Simulation summary

Mg4HfPt15 (P4/mmm) / DFT-r2SCAN / ΔE<sub>hull</sub> 4 meV atom⁻¹ / E<sub>coh</sub> 5.66 eV/atom / Fermi-level density of states 0.81 per eV per atom / band-structure Sommerfeld coefficient γ<sub>band</sub> 38.4 mJ/(mol K²) / ρ 17.34 g/cc / formation energy with SOC -0.709 eV/atom
Sr4NiO6 (R-3c) / r2SCAN+U / S<sub>vib</sub>(50 K) 15 J/(mol K) / S<sub>vib</sub>(100 K) 63 J/(mol K) / S<sub>vib</sub>(200 K) 165 J/(mol K) / S<sub>vib</sub>(298 K) 249 J/(mol K) / S<sub>vib</sub>(600 K) 421 J/(mol K) / S<sub>vib</sub>(1000 K) 558 J/(mol K)
Ir3Ni3Cd2 (Pmmm) / PBEsol+DMFT / Sommerfeld parameter γ 42.752 mJ/(mol K²)
A15 Ti<sub>3</sub>Ir / DFT-r2SCAN / S<sub>vib</sub>(50 K) 14.0 J/(mol K) / S<sub>vib</sub>(100 K) 45.2 J/(mol K) / S<sub>vib</sub>(200 K) 98.4 J/(mol K) / S<sub>vib</sub>(298 K) 134.4 J/(mol K) / S<sub>vib</sub>(600 K) 202.0 J/(mol K) / S<sub>vib</sub>(1000 K) 252.4 J/(mol K)
La<sub>2</sub>Au<sub>6</sub>Si<sub>3</sub> (P-62m) / DFT-r2SCAN / ΔE<sub>hull</sub> 0.0 meV atom⁻¹ / E<sub>coh</sub> 4.50 eV/atom / Fermi-level density of states 0.41 per eV per atom / band-structure Sommerfeld coefficient γ<sub>band</sub> 10.6 mJ/(mol K²) / ρ 11.33 g/cc / formation energy with SOC -0.667 eV/atom
Ca<sub>2</sub>PdRh (Fm-3m) / PBEsol+DMFT / Sommerfeld parameter γ 3.216 mJ/(mol K²)
AlB2-type TiB2 (P6/mmm) / PBEsol+DMFT / Sommerfeld parameter γ 1.020 mJ/(mol K²); vs experiment: Sommerfeld coefficient 1.08 mJ/(mol K²)
MgCoGe (P4/nmm), (100) surface plane, t<sub>film</sub> = 5.8 Å / PBEsol+DMFT / Sommerfeld parameter γ 8.472 mJ/(mol K²)
Zn<sub>3</sub>BeS<sub>4</sub> (I-42m) / r2SCAN+rVV10, quasi-harmonic to first order, at constant pressure, with the electrons' part, if any / C<sub>P</sub> (r²SCAN, T = 300 K) 172.8 J/(mol K)
YAg(CO<sub>3</sub>)<sub>2</sub> (C2/c) / DFT-r2SCAN / S<sub>vib</sub>(50 K) 25 J/(mol K) / S<sub>vib</sub>(100 K) 71 J/(mol K) / S<sub>vib</sub>(200 K) 150 J/(mol K) / S<sub>vib</sub>(298 K) 209 J/(mol K) / S<sub>vib</sub>(600 K) 339 J/(mol K) / S<sub>vib</sub>(1000 K) 451 J/(mol K)
K<sub>2</sub>MoO<sub>2</sub>(P<sub>2</sub>O<sub>7</sub>) (C2/c) / DFT-r2SCAN / C<sub>V</sub>,m at 50 K 56 J/(mol K) / C<sub>V</sub>,m at 100 K 120 J/(mol K) / C<sub>V</sub>,m at 200 K 196 J/(mol K) / C<sub>V</sub>,m at 298 K 241 J/(mol K) / C<sub>V</sub>,m at 600 K 307 J/(mol K) / C<sub>V</sub>,m at 1000 K 332 J/(mol K)
ordered Mg<sub>0.5</sub>Zn<sub>0.5</sub>Au (P4/mmm) / DFT-r2SCAN / ΔE<sub>hull</sub> 17 meV atom⁻¹ / E<sub>coh</sub> 2.92 eV/atom / Fermi-level density of states 0.25 per eV per atom / band-structure Sommerfeld coefficient γ<sub>band</sub> 1.16 mJ/(mol K²) / ρ 12.2 g/cc / formation energy with SOC -0.421 eV/atom
In<sub>4</sub>Se<sub>3</sub>S<sub>2</sub> (C2/m) / r2SCAN+rVV10 / S<sub>vib</sub>(50 K) 51.3 J/(mol K) / S<sub>vib</sub>(100 K) 141.3 J/(mol K) / S<sub>vib</sub>(200 K) 271.8 J/(mol K) / S<sub>vib</sub>(298 K) 356.4 J/(mol K) / S<sub>vib</sub>(600 K) 510.3 J/(mol K) / S<sub>vib</sub>(1000 K) 623.7 J/(mol K)
Fe<sub>5</sub>Rh<sub>2</sub>Pt (I4/mmm) / DFT-r2SCAN / ΔE<sub>hull</sub> 32 meV atom⁻¹ / E<sub>coh</sub> 5.19 eV/atom / Fermi-level density of states 0.75 per eV per atom / band-structure Sommerfeld coefficient γ<sub>band</sub> 14.16 mJ/(mol K²) / ρ 10.68 g/cc / formation energy with SOC -0.199 eV/atom
Ni<sub>20</sub>Zn<sub>3</sub>B<sub>6</sub> (Fm-3m) / DFT-r2SCAN / ΔE<sub>hull</sub> 0.0 meV atom⁻¹ / E<sub>coh</sub> 4.91 eV/atom / Fermi-level density of states 0.46 per eV per atom / band-structure Sommerfeld coefficient γ<sub>band</sub> 31.3 mJ/(mol K²) / ρ 8.49 g/cc
a-Sn<sub>0.65</sub>In<sub>0.29</sub>W<sub>0.06</sub>O<sub>1.915</sub> / r2SCAN+rVV10 (remark: a learned potential made the glass) / vibrational contribution to the entropy at 300 K 2.45 k_B per atom / ZPE 67.3 meV atom⁻¹
ZrCrN (P4/nmm) / PBEsol+DMFT / Sommerfeld parameter γ 5.964 mJ/(mol K²)
YFe2B2 (P-1) / DFT-r2SCAN / ΔE<sub>hull</sub> 61 meV atom⁻¹ / E<sub>coh</sub> 5.49 eV/atom / Fermi-level density of states 0.49 per eV per atom / band-structure Sommerfeld coefficient γ<sub>band</sub> 5.75 mJ/(mol K²) / ρ 5.93 g/cc
Ti<sub>2</sub>CoAl<sub>3</sub> (R-3m), under an applied pressure of 4 GPa / PBEsol+DMFT / Sommerfeld parameter γ 17.316 mJ/(mol K²)
MnPdAs<sub>6</sub> (C2/m) / DFT-r2SCAN / ΔE<sub>hull</sub> 35 meV atom⁻¹ / E<sub>coh</sub> 3.27 eV/atom / Fermi-level density of states 0.41 per eV per atom / band-structure Sommerfeld coefficient γ<sub>band</sub> 7.68 mJ/(mol K²) / ρ 6.38 g/cc
a-As<sub>7</sub>Se<sub>93</sub> / r2SCAN+rVV10 (remark: a learned potential made the glass) / vibrational contribution to the entropy at 300 K 5.40 k_B per atom / ZPE 24.3 meV atom⁻¹
Sc<sub>4</sub>Ir<sub>3</sub>Ga (P4/mmm) / DFT-r2SCAN / ΔE<sub>hull</sub> 27 meV atom⁻¹ / E<sub>coh</sub> 6.03 eV/atom / Fermi-level density of states 0.38 per eV per atom / band-structure Sommerfeld coefficient γ<sub>band</sub> 7.28 mJ/(mol K²) / ρ 10.06 g/cc / formation energy with SOC -0.973 eV/atom
CoNb4S8 (P63/mmc) / DFT-r2SCAN / ΔE<sub>hull</sub> 0.0 meV atom⁻¹ / E<sub>coh</sub> 5.37 eV/atom / Fermi-level density of states 0.32 per eV per atom / band-structure Sommerfeld coefficient γ<sub>band</sub> 9.9 mJ/(mol K²) / ρ 4.91 g/cc
Au<sub>2</sub>Zn<sub>3</sub> (P-3m1) / DFT-r2SCAN / ΔE<sub>hull</sub> 0.0 meV atom⁻¹ / E<sub>coh</sub> 2.46 eV/atom / Fermi-level density of states 0.29 per eV per atom / band-structure Sommerfeld coefficient γ<sub>band</sub> 3.45 mJ/(mol K²) / ρ 11.41 g/cc / formation energy with SOC -0.227 eV/atom
OI-HfO<sub>2</sub> / r2SCAN, quasi-harmonic to first order, at constant pressure, with the electrons' part, if any / C<sub>P</sub> (r²SCAN, T = 300 K) 57.3 J/(mol K); vs experiment: HfO2 (P21/c): heat capacity 60.3 J/(mol K) (298.15 K, evaluated compilation)
Nb<sub>2</sub>Au<sub>3</sub> (I4/mmm) / DFT-r2SCAN / ΔE<sub>hull</sub> 35 meV atom⁻¹ / E<sub>coh</sub> 4.77 eV/atom / Fermi-level density of states 0.66 per eV per atom / band-structure Sommerfeld coefficient γ<sub>band</sub> 7.80 mJ/(mol K²) / ρ 14.78 g/cc / formation energy with SOC -0.173 eV/atom
B<sub>25</sub>Fe<sub>70</sub>Nb<sub>5</sub> amorphous alloy / DFT-r2SCAN (remark: a learned potential made the glass) / vibrational contribution to the entropy at 300 K 2.85 k_B per atom / ZPE 51.9 meV atom⁻¹
ZrTiPd (P4/nmm) / PBEsol+DMFT / Sommerfeld parameter γ 7.890 mJ/(mol K²)
a-Hf<sub>0.4</sub>Ta<sub>0.23</sub>Te<sub>0.37</sub>O<sub>2.115</sub> / r2SCAN+rVV10 (remark: a learned potential made the glass) / vibrational contribution to the entropy at 300 K 2.60 k_B per atom / ZPE 66.8 meV atom⁻¹
Ti<sub>6</sub>CN (P-31c) / DFT-r2SCAN / C<sub>V</sub>,m at 50 K 20.8 J/(mol K) / C<sub>V</sub>,m at 100 K 74.4 J/(mol K) / C<sub>V</sub>,m at 200 K 136.0 J/(mol K) / C<sub>V</sub>,m at 298 K 163.2 J/(mol K) / C<sub>V</sub>,m at 600 K 188.8 J/(mol K) / C<sub>V</sub>,m at 1000 K 195.2 J/(mol K)
rock-salt LiH / DFT (LDA) (remark: doubtful) / α<sub>V</sub>/3 (300 K) 25.00 10⁻⁶/K / Grüneisen parameter at 300 K 1.062 / heat capacity C<sub>p</sub> at 300 K 26.54 J/(mol K) / entropy at 298.15 K 17.090 J/(mol K); vs experiment: linear thermal expansion coefficient 36 10⁻⁶/K (NaCl type), heat capacity 27.78 J/(mol K) (295.5 K), standard entropy 20 J/(mol K) (cubic)
CuPd2PtO6 (Cmmm) / r2SCAN+U / ΔE<sub>hull</sub> 31 meV atom⁻¹ / Fermi-level density of states 0.15 per eV per atom / band-structure Sommerfeld coefficient γ<sub>band</sub> 3.5 mJ/(mol K²) / ρ 8.54 g/cc / formation energy with SOC -0.678 eV/atom